crystal; symmetry; functional; result; experiment
LiCu₂BP₂O₁₀H₂; C2/c, #15; r²SCAN+U; "Curie temperature 4.5 K; mean field temperature 6.3 K; Curie Weiss temperature 6.3 K; magnon bandwidth 5.8 meV; spin wave stiffness 11 meV Å²; exchange stiffness 0.05 pJ/m"; -
VSi₂O₆; C2/c, #15; r²SCAN+U; "Curie temperature 10 K; mean field temperature 19 K; Curie Weiss temperature 19 K; magnon bandwidth 17 meV; spin wave stiffness 22 meV Å²; exchange stiffness 0.09 pJ/m"; -
MnFeO₄B; Pnma, #62; r²SCAN+U; "Curie temperature 136 K; mean field temperature 298 K; Curie Weiss temperature -447 K; magnon bandwidth 38 meV"; -
Co₂LaGe; P6₃/mmc, #194; r2SCAN meta-GGA; "Curie temperature 661 K; mean field temperature 1450 K; Curie Weiss temperature 1450 K; magnon bandwidth 1100 meV"; -
AlRhVTi; F4̄3m, #216; r2SCAN meta-GGA; "Curie temperature 631 K; mean field temperature 826 K; Curie Weiss temperature 826 K; magnon bandwidth 241 meV; spin wave stiffness 417 meV Å²; exchange stiffness 8.6 pJ/m"; -
SrRhF6; R-3; r2SCAN meta-GGA; "Curie temperature 1.6 K; mean field temperature 2.0 K; Curie Weiss temperature 2.0 K; magnon bandwidth 1.9 meV; spin wave stiffness 5.1 meV Å²; exchange stiffness 0.02 pJ/m"; -
WAlCa₂O₆; P2₁/c, #14; r²SCAN+U; "Curie temperature 20 K; mean field temperature 26 K; Curie Weiss temperature 26 K; magnon bandwidth 27 meV; spin wave stiffness 63 meV Å²; exchange stiffness 0.23 pJ/m"; -
VNi9Al2; P4/mmm; r2SCAN meta-GGA; "Curie temperature 54 K; mean field temperature 72 K; Curie Weiss temperature 56 K"; -
AlV₂Ti; F4̄3m, #216; r2SCAN meta-GGA; "Curie temperature 1290 K; mean field temperature 1640 K; magnon bandwidth 712 meV"; -
Mn3Cr3Nb2O16; P1; r²SCAN+U; "Curie temperature 49 K; mean field temperature 197 K; Curie Weiss temperature 171 K; magnon bandwidth 84 meV"; -
CsCl-type RuV; -; r2SCAN meta-GGA; "Curie temperature 467 K; mean field temperature 531 K; Curie Weiss temperature 531 K; magnon bandwidth 699 meV"; -
Cu₃CaGe₄O₁₂; Im3̄, #204; r2SCAN meta-GGA; "Curie temperature 11 K; mean field temperature 14 K; Curie Weiss temperature 14 K; magnon bandwidth 11 meV; spin wave stiffness 27 meV Å²; exchange stiffness 0.17 pJ/m"; Curie temperature = 11.9 K (give or take 0.6, by Kouvel–Fisher analysis of magnetisation, on a polycrystal), Curie-Weiss temperature = 14.2 K (by a Curie–Weiss fit, on a polycrystal)
Fe₂Na₁₄O₉; P1̄, #2; r²SCAN+U; "Curie temperature 2.9 K; mean field temperature 3.9 K; Curie Weiss temperature 3.9 K; magnon bandwidth 0.80 meV; spin wave stiffness 2.9 meV Å²; exchange stiffness 0.03 pJ/m"; -
WMn₂Sr₃O₉; P3̄m1, #164; r2SCAN meta-GGA; "Curie temperature 335 K; mean field temperature 712 K; Curie Weiss temperature 712 K; magnon bandwidth 187 meV"; -
MnTlF₄; C2/c, #15; r²SCAN+U; "Curie temperature 36 K; mean field temperature 70 K; Curie Weiss temperature 70 K; magnon bandwidth 18 meV; spin wave stiffness 11 meV Å²; exchange stiffness 0.19 pJ/m"; MnTlF4 (phase not stated): Curie-Weiss temperature = -7 K (powder, magnetic susceptibility)
SrCu₂Se₂O₆Cl₂; P2₁, #4; r²SCAN+U; "Curie temperature 9.8 K; mean field temperature 25 K; Curie Weiss temperature -28 K; magnon bandwidth 14 meV"; -
MnLi₂Cl₆; P2₁/c, #14; r²SCAN+U; "Curie temperature 19 K; mean field temperature 24 K; Curie Weiss temperature 24 K; magnon bandwidth 5.8 meV; spin wave stiffness 30 meV Å²; exchange stiffness 0.18 pJ/m"; -
SrEuCN₂Br₂; Cm, #8; r²SCAN+U; "Curie temperature 3.6 K; mean field temperature 5.7 K; Curie Weiss temperature 5.7 K; magnon bandwidth 0.63 meV; spin wave stiffness 1.4 meV Å²; exchange stiffness 0.02 pJ/m"; -
MoInCaF₆; P3̄1c, #163; r²SCAN+U; "Curie temperature 0.68 K; mean field temperature 0.82 K; Curie Weiss temperature 0.82 K; magnon bandwidth 0.20 meV; spin wave stiffness 1.1 meV Å²; exchange stiffness 0.01 pJ/m"; -
MnCaSbO₆; P3̄1c, #163; r2SCAN meta-GGA; "Curie temperature 304 K; mean field temperature 387 K; Curie Weiss temperature 387 K; magnon bandwidth 136 meV"; -
6H-barium ruthenium trioxide; -; r2SCAN meta-GGA; "Curie temperature 266 K; mean field temperature 617 K; Curie Weiss temperature 615 K; magnon bandwidth 498 meV"; BaRuO3 (cubic perovskite, Pm-3m): Curie temperature = 60 K (synthesised at 18 GPa)
Ag₂Ca₂F₇; C2/m, #12; r2SCAN meta-GGA; "Curie temperature 50 K; mean field temperature 133 K; Curie Weiss temperature 133 K; magnon bandwidth 296 meV"; -
Fe₃Rb₅O₆; I4̄2d, #122; r2SCAN meta-GGA; "Curie temperature 447 K; mean field temperature 1000 K; Curie Weiss temperature -951 K; magnon bandwidth 162 meV; spin wave stiffness 660 meV Å²; exchange stiffness 2.9 pJ/m"; -
Cr₂Mn₄MgO₁₂; C2, #5; r²SCAN+U+rVV10; "Curie temperature 52 K; mean field temperature 129 K; Curie Weiss temperature 128 K; magnon bandwidth 38 meV"; -
RhSe₃O₉; Cc, #9; r2SCAN meta-GGA; "Curie temperature 15 K; mean field temperature 20 K; Curie Weiss temperature 20 K; magnon bandwidth 19 meV; spin wave stiffness 58 meV Å²; exchange stiffness 0.13 pJ/m"; -